Calculated properties

When the iron silicide FeSi2 (space group P6/mmm) is calculated with PBEsol+SOC (remark: doubtful: it includes the strain energy of another functional's geometry), the total energy with respect to the Cmce structure is 745.4 meV atom⁻¹.
We ran r2SCAN+rVV10 on LiC5H3O4N2·H2O (space group P1) and found that its maximum phonon frequency is 3571 1/cm, its highest LO phonon frequency at Γ is 3571 1/cm, its average phonon frequency is 977 1/cm, its Debye temperature θD from the average phonon frequency is 1875 K, its width of the largest phonon bandgap is 1326 1/cm and its vibrational energy at 0 K is 181.8 meV atom⁻¹.
We ran r2SCAN+U+rVV10 on MnIF (space group P21/c) and found that its mean Bader effective charge QB of Mn is 1.45 e, its mean Bader effective charge QB of I is -0.60 e and its mean Bader effective charge QB of F is -0.85 e.
We ran r2SCAN and r2SCAN+rVV10 on Hg3AsSe4Br (space group P63mc) and found that its highest polar LO phonon frequency is 272 1/cm.
We ran r2SCAN on the Sr-Zn-Sn compound SrZn2Sn2 (space group I4/mmm) and found that its worst-axis resistivity scaling figure of merit ρ0 × λ is 69.4 ×10⁻¹⁶ Ω m².
We ran r2SCAN with HSE06 band edges on N on O's site in Ti3GeO8 (space group C222) (site 4g at 0 0.2 0, in the growth that favours it most) (remark: further charges may be stable) and found that its formation energy (charge +1, Fermi level at VBM) is 2.15 eV, its formation energy (charge 0, Fermi level at VBM) is 3.38 eV and its formation energy (charge -1, Fermi level at VBM) is 4.99 eV.
When the Sc-Ru-Cu compound Sc6RuCu5 (space group Cmmm) is calculated with r2SCAN, the Sc 3d electron count per atom (filled states) is 1.9, the mean energy of the filled scandium 3d states measured from the Fermi level is -1.96 eV, the Ru 4d electron count per atom (filled states) is 7.6, the mean energy of the filled ruthenium 4d states measured from the Fermi level is -2.13 eV, the Cu 3d electron count per atom (filled states) is 9.7 and the mean energy of the filled copper 3d states measured from the Fermi level is -3.36 eV.
When Bi12SiO20(110) [I23] on a Si(111) [Fd-3m] substrate is calculated with r2SCAN+rVV10, the shortest interatomic distance across the interface is 1.62 angstrom.
We ran r2SCAN with HSE06 band edges on Co on Cu's site in Cu3SbSe3 (space group Pnma) (site 4c at 0.21 0.25 0.05, in the growth that favours it most) and found that its formation energy (charge 0, Fermi level at VBM) is 0.78 eV, its formation energy (charge -1, Fermi level at VBM) is 1.83 eV and its formation energy (charge -2, Fermi level at VBM) is 3.06 eV.
We ran r2SCAN on the magnesium zirconium oxide MgZr3O (space group Cmcm) and found that its imaginary part of the interband dielectric function at 3 eV is 13 and its imaginary part of the interband dielectric function at 5 eV is 6.0.
When a-AgTeSe (atomic ratio Ag:Te:Se = 5:25:70) is calculated with r2SCAN+rVV10 (remark: a learned potential made the glass), the dens. is 5.04 g/cm³.
When Fe2VSn (space group Fm-3m) is calculated with vdW-DF-cx, the unit-cell parameter a is 5.939 angstrom. Experiment gives it a = 5.959 Å (diffraction).